[r²SCAN] 4H-silicon carbide, complex formed by a fluorine-for-carbon substitution and a carbon-on-silicon antisite: binding energy (positive if they attract) (C_Si(0) + F_C(+3) → C_Si–F_C(+3)) = 1.86 eV, binding energy (positive if they attract) (C_Si(0) + F_C(+2) → C_Si–F_C(+2)) = 2.12 eV, binding energy (positive if they attract) (C_Si(0) + F_C(+1) → C_Si–F_C(+1)) = 1.48 eV, binding energy (positive if they attract) (C_Si(0) + F_C(0) → C_Si–F_C(0)) = 2.27 eV, binding energy (positive if they attract) (C_Si(0) + F_C(-1) → C_Si–F_C(-1)) = 2.36 eV
[r2SCAN+rVV10] C10H9Cl2N3O5 in P-1, #2: mean Bader charge (C) = 0.66 e, mean Bader charge (H) = 0.43 e, mean Bader charge (O) = -1.21 e, mean Bader charge (N) = -1.33 e, mean Bader charge (Cl) = -0.22 e
[r²SCAN] Sr2Au4Zn5 in Fmmm, #69: colour CIELAB (L*) = 82, colour CIELAB (a*) = 2, colour CIELAB (b*) = 1, colour CIELAB (C*) = 2
[r²SCAN] SmTbEr2N4 in P2/m: nearest neighbours (Er–N) = 2.42 Å, nearest neighbours (Tb–N) = 2.47 Å, nearest neighbours (Sm–N) = 2.49 Å
[vdW-DF-cx+U] Gd3AlO in P-4m2, #115, at 1.5 gigapascals: density of states within about 0.4 eV of the Fermi level = 0.501 states/eV per atom, largest spin moment on one atom = 6.976 μB
[r²SCAN] Cu2As in P4/nmm: daylight through a 10 nm film = 48 %, width of hyperbolic range = 0.00 eV, mean interband ε2 from 800 to 2500 nm = 21
[r²SCAN] B20 FeGe in P213: volume = 13.2 Å³/atom [lab value: volume 12.89 Å³/atom (diffraction)]
[r²SCAN] La2MnPt3Ge4 in P-4m2, #115: computed band gap = 0.00 eV